Calculated properties

a learned potential predicts that amorphous Si63Ta30Ti7 oxide has a mass density ρ<sub>m</sub> of 3.656 g/cm³, a total atom concentration of 63.26 atoms/nm³ and a mean cation coordination number of 4.373. r2SCAN+rVV10 with HSE06 band edges gives the N<sub>Se</sub> defect in Cu<sub>2</sub>MoSe<sub>4</sub> in P-42m, no. 111 (in the growth that favours it most) a formation energy for E<sub>F</sub> in the middle of the band gap of 2.52 eV. DFT-HSE06 predicts that Li<sub>2</sub>O<sub>3</sub>Si in Cmc2<sub>1</sub>, no. 36 has a calculated energy gap of 7.2 eV. DFT-r2SCAN gives GaLa<sub>5</sub>Ni<sub>2</sub> in I4/mcm, no. 140 a R at λ = 450 nm of 61 %, a R at λ = 550 nm of 63 %, a R at λ = 633 nm of 63 % and a R at λ = 650 nm of 64 %. BEEF-vdW gives Nb8Rh in I4/mmm a volume per atom of 18 Å³/atom. r2SCAN+SOC gives CuCrO2 in R-3m a m<sub>orb</sub>(Cr) for M ∥ a of -0.023 μB. DFT-r2SCAN predicts that OSc<sub>3</sub>Zr in Cm, no. 8 has a plasma frequency of 0.98 eV, a root-mean-square Fermi velocity of 1.08 ×10⁵ m/s, a ρ<sub>0</sub> × λ of 59.9 ×10⁻¹⁶ Ω m², a min. plasma freq. of 0.91 eV, a largest principal plasma frequency of 1.06 eV and a resistivity scaling figure of merit ρλ for the best axis of 52.3 ×10⁻¹⁶ Ω m². DFT-r2SCAN gives Al<sub>2</sub>CoNi in P4/mmm, no. 123 an imaginary part of the interband dielectric function at 3 eV of 12 and an imaginary part of the interband dielectric function at 5 eV of 9.4. DFT-r2SCAN gives As<sub>4</sub>Ni<sub>2</sub>Pd<sub>2</sub>TiZr<sub>2</sub> in Pm, no. 6 (+3% biaxial strain in the (001) plane) a volume per atom of 17 Å³/atom. r2SCAN+SOC predicts that AuGa<sub>5</sub>Te<sub>8</sub> in C2, no. 5 (remark: The undoped crystal's own electrons and holes change the coefficient by 10 μV/K or more up to 10¹⁸ per cm³ at 300 K, up to 10¹⁹ at 600 K and up to 10²⁰ at 900 K, and the second set's often at heavier doping and lower temperature too. Those values, of which some even have their sign reversed, hang on the gap, and on giving electrons and holes the same relaxation time. r2SCAN usually makes a gap too narrow. HSE06 gives these bands a gap of 0.44 eV) has an undoped Seebeck coefficient along the third-best conducting direction at 300 K of -139 μV K⁻¹, an undoped Seebeck coefficient along the third-best conducting direction at 600 K of -108 μV K⁻¹ and an undoped Seebeck coefficient along the third-best conducting direction at 900 K of -91 μV K⁻¹. SCAN predicts that chalcopyrite CuInTe<sub>2</sub> has a K<sub>0</sub> of 49 GPa. Experiment gives it a bulk modulus of 45.4 GPa. DFT-r2SCAN predicts that Gd in Cmme, no. 67 has a width of the hyperbolic frequency range of 0.00 eV and an average interband ε₂ between 800 and 2500 nm of 37. DD-RSH-CAM gives the Pt<sub>i</sub> defect in bixbyite O<sub>3</sub>Y<sub>2</sub> (remark: further charges may be stable) a (4+/2+) level relative to the valence band maximum of 2.41 eV, a (4+/2+) level's depth below the conduction band minimum of 4.65 eV, a (2+/0) level relative to the valence band maximum of 3.37 eV, a (2+/0) level's depth below the conduction band minimum of 3.69 eV and a (2-/3-) level relative to the valence band maximum of 6.76 eV. DFT-r2SCAN gives FeNbPt<sub>4</sub> in C2/m, no. 12 an E<sub>f</sub> of -0.5 eV/atom. r2SCAN+rVV10 predicts that Li<sub>2</sub>Mg[B<sub>6</sub>O<sub>7</sub>(OH)<sub>6</sub>]<sub>2</sub>·2H<sub>2</sub>O in P-1, no. 2 has a 1s orbital population per H atom (occupied states) of 0.4, a band center ε_1s − E<sub>VBM</sub> of occupied H states of -6.01 eV, a 2p orbital population per B atom (occupied states) of 1.1, a band center ε_2p − E<sub>VBM</sub> of occupied B states of -4.91 eV, a 2p orbital population per O atom (occupied states) of 5.0 and a band center ε_2p − E<sub>VBM</sub> of occupied O states of -2.99 eV. EAM (force field) gives MoW<sub>5</sub> in C2/m, no. 12 (+2.4% biaxial strain in the (100) plane) a volume per atom of 16 Å³/atom. DFT-r2SCAN predicts that C<sub>2</sub>SbTi<sub>4</sub>Zn in P-6m2, no. 187 has an imaginary part of the interband dielectric function at 3 eV of 12 and an imaginary part of the interband dielectric function at 5 eV of 11. r2SCAN+rVV10 with HSE06 band edges predicts that a Na<sub>2</sub>Te(110) [Fm-3m]/SrO(100) [Fm-3m] heterostructure, lattice match 2 has a valence band lineup (film measured from the substrate) of 0.896 eV and a conduction band lineup (film measured from the substrate) of -1.16 eV. the Bethe-Salpeter equation for an X-ray absorption spectrum (on r2SCAN's bands) gives F<sub>3</sub>N in P-1, no. 2 a F K-edge XANES first-peak cross section (BSE) of 4.83 Mb. r2SCAN+U predicts that Cu<sub>2</sub>O<sub>15</sub>V<sub>6</sub> in P-1, no. 2 has a magnetization of 0.087 T and a spin polarization at E<sub>F</sub> of 100 %. r2SCAN+rVV10 predicts that FIrSe<sub>2</sub> in R3m, no. 160 (at 300 K) has a phonon frequency below which 50% of the heat is carried for a grain size of 100 nm of 66 cm⁻¹ and a phonon frequency below which 90% of the heat is carried for a grain size of 100 nm of 148 cm⁻¹. DFT-r2SCAN predicts that NiO<sub>3</sub>Ti in Pnma, no. 62 has an E<sub>f</sub> of -2.4 eV/atom. In experiments on NiO3Ti (trigonal), the formation enthalpy is -1202.1 kJ/mol (298 K). r2SCAN+rVV10 gives In<sub>2</sub>S<sub>2</sub>Se<sub>2</sub>Sr in Cccm, no. 66 a K<sub>0</sub> of 37 GPa. DFT-HSE06 gives the (11-20) face of IrMg<sub>3</sub>O<sub>6</sub> in R-3, no. 148 (O termination above Mg, from the bulk band edges) a surface IP of 7.3 eV.